Crystal & Space group & experiment & Theory & Result \\
\hline
In$_{4}$SbP$_{3}$ & P$\bar{4}$3m, No. 215 & - & DFT-PBEsol & polycrystalline shear modulus in the Voigt-Reuss-Hill approximation 27.55 GPa; E$_{VRH}$ 71.41 GPa; maximum phonon frequency at Γ (simulation cell) 295.6 cm⁻¹; excess enthalpy over a mechanical mixture of F$\bar{4}$3m InP and F$\bar{4}$3m InSb 41.39 meV/atom; Poisson's ratio (Hill) 0.296; empirically estimated Vickers hardness 4.160 GPa \\
matlockite-type BaFCl & P4/nmm & C11 = 71.9 GPa (sound velocities), C12 = 28.2 GPa (sound velocities), C13 = 31.9 GPa (sound velocities) & DFT-PBEsol & polycrystalline shear modulus in the Voigt-Reuss-Hill approximation 20.33 GPa; E$_{VRH}$ 53.41 GPa; single-crystal elastic constant C11 77.44 GPa; single-crystal elastic constant C12 26.90 GPa; single-crystal elastic constant C13 38.32 GPa \\